Crystal; Symmetry; Case; Functional; Remark; Result
bixbyite scandium(III) oxide; -; Si dopant on a Sc site next to a Sc vacancy defect (Si_{Sc}–Vac_{Sc}); HSE06; the host may rearrange around Si_Sc–v_Sc(+1); "transition level above valence band (+1/-2) 1.80 eV; transition level below conduction band (+1/-2) 3.90 eV"
K3VO4; I-42m; -; r2SCAN; -; "largest longitudinal e 0.49 C/m²; largest longitudinal d 25.5 pC/N; largest shear d 60.8 pC/N; size of hydrostatic d 0.0 pC/N; largest longitudinal g 356 mV m/N; largest thickness coupling k2 8.3 %"
monoclinic Al4 As3 In1 N1 P1; Cm; -; HSE06; -; mean electron mass 0.17 m_e
orthorhombic Li1 Rb1 S4 Tb2; Cmcm; -; r2SCAN; 4f levels left out; "energy above hull 2 meV/atom; density 4.63 g/cm³"
monoclinic Cs1 I4 Na2 Tl1; P2/m; -; r2SCAN+rVV10; -; "energy above hull 44 meV/atom; cohesive energy 2.72 eV/atom; density 4.60 g/cm³; formation energy with spin-orbit coupling -1.292 eV/atom"
SrH2Te2O8; P21/c; pH: 7; a Pourbaix diagram (r2SCAN, with tabulated energies of ions and oxides); -; "driving force to decompose in water at pH 7 and 1.23 V 0.03 eV per atom; share of its atoms other than O and H that dissolve or leave as gas at pH 7 and 1.23 V 100 %; volume of the solids with oxygen that it turns into at pH 7 and 1.23 V, over its own 0.0"
In3Ga3Se4Te2; Cm; sheet, 1 layer; r2SCAN+D3(BJ); -; energy of formation -0.50 eV/atom
orthorhombic Au3 Hf1; Pmmn; -; r2SCAN; -; "shear modulus 52.5 GPa; Young's modulus 143 GPa; Poisson ratio 0.36; density 17.8 g/cm³; hydrostatic bulk modulus 167 GPa; universal anisotropy index 0.43"